First-principles data

## Cs2CrO4 (cesium chromate) [Pnma, #62]
LAK results
formation energy per atom: -2.19 eV/atom
experiment: formation enthalpy -1429 kJ/mol, or -2.116 eV/atom (orthorhombic)

## C6H20CuN10 [P-1, #2]
r2SCAN+rVV10 results
Cu 3d orbital occupancy per atom: 9.3
copper 3d band centre (filled states only, valence band top at zero): -2.36 eV
C 2p orbital occupancy per atom: 2.9
carbon 2p band centre (filled states only, valence band top at zero): -5.86 eV
N 2p orbital occupancy per atom: 3.5
nitrogen 2p band centre (filled states only, valence band top at zero): -5.32 eV

## HfNI/SnS vdW heterojunction
r2SCAN+rVV10 with HSE06 band edges results
remark: this method failed a lab check: barrier for holes
valence band lineup (SnS measured from HfNI): 0.203 eV

## La2CI2 [P-3m1, #164]
HSE12s results
calculated lowest direct band-gap energy E_dir: 0.871 eV

## TiRhPdAu intermetallic [Pmmm, #47]
r²SCAN results
Ti 3d partial density of states at the Fermi level per eV per Ti atom: 0.48
Rh 4d partial density of states at the Fermi level per eV per Rh atom: 0.077
Pd 4d partial density of states at the Fermi level per eV per Pd atom: 0.054
Au 5d partial density of states at the Fermi level per eV per Au atom: 0.026

## Sr3Ga2Si3 (strontium gallium silicide) [Cmcm, #63]
HSE results
calculated band gap: 0.00 eV

## Im-3m Fe(110)/R-3c LaCuO3(10-14) interface
r2SCAN+rVV10 results
ideal work of separation (W_sep): 4.22 J m-2
d_min (film–substrate): 1.88 Å
junction contact potential: -0.78 eV

## HoCo2Ge2 (holmium cobalt germanide) [I4/mmm, #139]
r²SCAN results
average atomic basin volume of holmium from Bader analysis: 15.7 Å3
average atomic basin volume of cobalt from Bader analysis: 13.5 Å3
average atomic basin volume of germanium from Bader analysis: 17.6 Å3

## CuInSe2 (copper indium diselenide) [P-4m2, #115]
HSE results
ε_∞: 8.31
refractive index: 2.88
linear birefringence: 0.082
electronic zero-frequency reflectivity R(0): 0.235
optical polarizability: 16.4 Å³ per formula unit
experiment: CuInSe2 (I-42d): electronic permittivity 8.1; CuInSe2 (chalcopyrite, I-42d): refractive index 2.9

## Ti2AlN/ZnO(0001) metal-semiconductor junction
r²SCAN results
interfacial energy: -4.93 J m-2

## Ba2HfTe4 (barium hafnium telluride) [P21/m, #11], Sc on the Hf site, 1 in 4
DFT-LDA results
calculated widest band gap in the vicinity of the Fermi level: 1.065 eV
calculated highest occupied to lowest unoccupied eigenvalue gap: 0.000 eV

## KNaSmTaO5 [P4/nmm, #129], F on the O site, site 8j at 0.02 0.02 0.67
r2SCAN with HSE06 band edges results
remark: further charges may be stable
zero-phonon energy for hole capture at a centre of charge 0: 4.38 eV
relaxation energy E_rel (hole capture, initial charge 0): 1.37 eV
average phonon energy ⟨ħω⟩ for hole trapping at a defect of charge 0: 70 meV
lower-bound estimate of the Huang–Rhys parameter S for hole trapping in charge state 0: 19.6
classical hole capture barrier (q = 0): 1.64 eV
emission maximum assuming radiative hole capture by a center of charge 0: 3.00 eV

## NbRh4Al5 intermetallic [P4/mmm, #123]
MACE-MPA-0 (machine-learned potential) results
lowest zone-center optical phonon frequency (negative if imaginary): 73.73 cm-1

## zinc-blende manganese telluride
HSE results
calculated band gap: 2.79 eV
experiment: MnTe (zincblende, F-43m): band gap 3.18 eV (film, 10 K)

## MnFeAl2 [P4/mmm], -1% biaxial strain in the (100) plane
DFT-LDA results
total magnetic moment per atom: 0.58 μB per atom
experiment: unstrained MnFeAl2 (alloy, Pm-3m): saturation moment per atom 0.44 μB (2 K, SQUID)

## FeSb2O6 [P42/mnm, #136]
r2SCAN+U results
rigidity modulus: 98.3 GPa
modulus of elasticity in tension: 253 GPa
transverse contraction ratio: 0.29
volumetric mass density: 6.36 g/cm3
modulus of hydrostatic compression: 194 GPa
universal anisotropy index (5G_V/G_R + K_V/K_R − 6): 1.1

## Y4NiAl [F-43m]
r²SCAN results
mean atoms-in-molecules (AIM) charge on Y: 1.10 e
mean atoms-in-molecules (AIM) charge on Ni: -2.47 e
mean atoms-in-molecules (AIM) charge on Al: -1.63 e

## HfZr5Ti2 intermetallic [Immm, #71]
r²SCAN results
L* (CIELAB colour): 81
color coordinate a*: 1
CIELAB b*: 2
CIELAB chroma C*: 2

## Ce2YSc3P6 (cerium yttrium scandium phosphide) [C2/m, #12]
HSE results
largest magnitude of the magnetisation integrated over one Ce-centred atomic sphere: 0.97 μB

## LaCePt8 [P4/mmm], 1 + 1 superlattice
optPBE-vdW results
average DOS within approximately ±0.4 eV of the Fermi level: 1.626 states/eV per atom

## Ba3Mg2Au4 intermetallic [C2/m, #12]
r²SCAN results
C44: 11.7 GPa
C55: 13.9 GPa
C66: 19.8 GPa
C15: 5.3 GPa
C25: -0.5 GPa
C35: 1.0 GPa

## TaSi2 (tantalum disilicide) [I4/mmm, #139]
r²SCAN results
rigidity modulus: 154 GPa
modulus of elasticity in tension: 365 GPa
experiment: TaSi2 (P6422): shear modulus 151 GPa (295 K, resonant ultrasound spectroscopy), Young's modulus 359 GPa (295 K, resonant ultrasound spectroscopy)

## NASICON-type NaSn2(PO4)3 [R-3c, #167], Sb on the Sn site, in the growth that favours it most
r2SCAN with HSE06 band edges results
formation energy in the +1 charge state with the Fermi level at the valence band maximum: -2.64 eV
formation energy in the -1 charge state with the Fermi level at the valence band maximum: 4.19 eV

## P-3m1 Hf2N2S(01-11)/P63/mmc MoTe2(0001) interface, lattice match 2
r2SCAN+rVV10 results
ideal work of separation (W_sep): 0.362 J m-2
d_min (film–substrate): 3.18 Å
dipole potential step across the interface: 0.178 eV